Computed values

We ran r2SCAN meta-GGA on Cr3Ga2Mn (space group P4mm, no. 99) (without spin polarization) and found that its shear modulus is 116 GPa and its Young's modulus is 295 GPa.
We ran r2SCAN meta-GGA on CuGa5Sc (space group P4/mmm, no. 123) and found that its shear modulus is 30.6 GPa, its Young's modulus is 81.9 GPa, its Poisson ratio is 0.34, its density is 6.51 g/cm³, its hydrostatic bulk modulus is 85.5 GPa and its universal anisotropy index is 0.56.
When MnSn (space group P6/mmm, no. 191) is calculated with r2SCAN meta-GGA, the shear modulus is 48.2 GPa, the Young's modulus is 115 GPa, the Poisson ratio is 0.20, the density is 7.18 g/cm³, the hydrostatic bulk modulus is 63.1 GPa and the universal anisotropy index is 0.07.
When CCrGeMn2 (space group I4/mcm, no. 140) is calculated with r2SCAN meta-GGA, the shear modulus is 29.2 GPa, the Young's modulus is 80.6 GPa, the Poisson ratio is 0.38, the density is 6.90 g/cm³, the hydrostatic bulk modulus is 111 GPa and the universal anisotropy index is 52.
When PuF3 (P63/mmc) is measured, the density is 9.488 g/cm³. When PuF3 (plutonium trifluoride) (space group P6_3/mmc, no. 194) is calculated with r2SCAN meta-GGA, the shear modulus is 42.0 GPa, the Young's modulus is 114 GPa, the Poisson ratio is 0.36, the density is 9.57 g/cm³, the hydrostatic bulk modulus is 132 GPa and the universal anisotropy index is 1.7.
We ran r2SCAN meta-GGA on AuNb2W (space group Cmmm, no. 65) and found that its shear modulus is 57.9 GPa, its Young's modulus is 159 GPa, its Poisson ratio is 0.37, its density is 13.7 g/cm³, its hydrostatic bulk modulus is 212 GPa and its universal anisotropy index is 0.74.
In experiments on CrSb2 (I4/mcm), the bulk modulus is 77 GPa (synchrotron powder XRD in a diamond anvil cell). In experiments on CrSb2 (loellingite, Pnnm), the density is 7.24 g/cm³. When CrSb2 (chromium diantimonide) (space group C2/c, no. 15) is calculated with r2SCAN meta-GGA, the shear modulus is 25.6 GPa, the Young's modulus is 65.4 GPa, the Poisson ratio is 0.28, the density is 6.42 g/cm³, the hydrostatic bulk modulus is 43.3 GPa and the universal anisotropy index is 1.4.
We ran r2SCAN meta-GGA on Ca5Ga2In (space group I4/mcm, no. 140) and found that its shear modulus is 20.4 GPa, its Young's modulus is 50.5 GPa, its Poisson ratio is 0.24, its density is 3.11 g/cm³, its hydrostatic bulk modulus is 32.2 GPa and its universal anisotropy index is 1.0.
When ordered Mg0.5Zn0.5O (space group P3m1, no. 156) is calculated with r2SCAN meta-GGA, the shear modulus is 40.8 GPa, the Young's modulus is 111 GPa, the Poisson ratio is 0.36, the density is 4.73 g/cm³, the hydrostatic bulk modulus is 135 GPa and the universal anisotropy index is 1.6.
When Au4MgMn (space group P4/mmm, no. 123) is calculated with r2SCAN meta-GGA, the shear modulus is 26.6 GPa, the Young's modulus is 74.3 GPa, the Poisson ratio is 0.40, the density is 14 g/cm³, the hydrostatic bulk modulus is 116 GPa and the universal anisotropy index is 11.
We ran r2SCAN meta-GGA on I6O18PtRb2 (space group R-3, no. 148) and found that its shear modulus is 21.2 GPa, its Young's modulus is 50.9 GPa, its Poisson ratio is 0.20, its density is 5.42 g/cm³, its hydrostatic bulk modulus is 27.8 GPa and its universal anisotropy index is 0.22.
We ran r2SCAN+rVV10 on ZnGa2GeAs4 (space group I-4) and found that its shear modulus is 46 GPa and its Young's modulus is 114 GPa.
We ran r2SCAN meta-GGA on stannite CdCu2SiTe4 and found that its shear modulus is 24 GPa and its Young's modulus is 62 GPa.
When AgGaSnTe4 (space group I-4, no. 82) is calculated with r2SCAN+rVV10, the shear modulus is 15.4 GPa, the Young's modulus is 39.5 GPa, the Poisson ratio is 0.28, the density is 5.83 g/cm³, the hydrostatic bulk modulus is 30.0 GPa and the universal anisotropy index is 1.1.
When NaSr2Au4 (space group R-3m) is calculated with r2SCAN meta-GGA, the shear modulus is 17 GPa and the Young's modulus is 46 GPa.
We ran r2SCAN meta-GGA on CuPd6Sc (space group P4/mmm, no. 123) and found that its shear modulus is 52.5 GPa, its Young's modulus is 142 GPa, its Poisson ratio is 0.36, its density is 10.4 g/cm³, its hydrostatic bulk modulus is 167 GPa and its universal anisotropy index is 1.5.
We ran r2SCAN meta-GGA on GeS5Y2 (space group P2_1/c, no. 14) and found that its shear modulus is 26.2 GPa, its Young's modulus is 69.4 GPa, its Poisson ratio is 0.33, its density is 3.96 g/cm³, its hydrostatic bulk modulus is 65.5 GPa and its universal anisotropy index is 1.9.
When C2SeSnZr4 (space group P-6m2, no. 187) is calculated with r2SCAN meta-GGA, the shear modulus is 95.9 GPa, the Young's modulus is 235 GPa, the Poisson ratio is 0.23, the density is 7.03 g/cm³, the hydrostatic bulk modulus is 143 GPa and the universal anisotropy index is 0.04.
We ran r2SCAN meta-GGA on MnCoGe (space group Ima2) and found that its shear modulus is 68.9 GPa, its Young's modulus is 179 GPa, its Poisson ratio is 0.30, its density is 7.97 g/cm³, its hydrostatic bulk modulus is 148 GPa and its universal anisotropy index is 0.39.
We ran r2SCAN+U on MgMnO4Sn (space group Imma, no. 74) and found that its shear modulus is 60.9 GPa, its Young's modulus is 160 GPa, its Poisson ratio is 0.32, its density is 5.17 g/cm³, its hydrostatic bulk modulus is 144 GPa and its universal anisotropy index is 0.59.
When Cs2Cd3Te4 (space group P2/c) is calculated with r2SCAN+rVV10, the shear modulus is 10 GPa and the Young's modulus is 27 GPa.
When Th6Ir2O8H9 (space group P4/m) is calculated with r2SCAN+rVV10, the shear modulus is 57 GPa and the Young's modulus is 152 GPa.
When La3In3Al (space group C2/m) is calculated with r2SCAN meta-GGA, the shear modulus is 27.6 GPa, the Young's modulus is 70.6 GPa, the Poisson ratio is 0.28, the density is 6.22 g/cm³, the hydrostatic bulk modulus is 53.3 GPa and the universal anisotropy index is 0.94.
We ran r2SCAN+rVV10 on LiRbSe (space group P4/nmm, no. 129) and found that its shear modulus is 14.3 GPa, its Young's modulus is 36.1 GPa, its Poisson ratio is 0.26, its density is 3.65 g/cm³, its hydrostatic bulk modulus is 25.6 GPa and its universal anisotropy index is 0.75.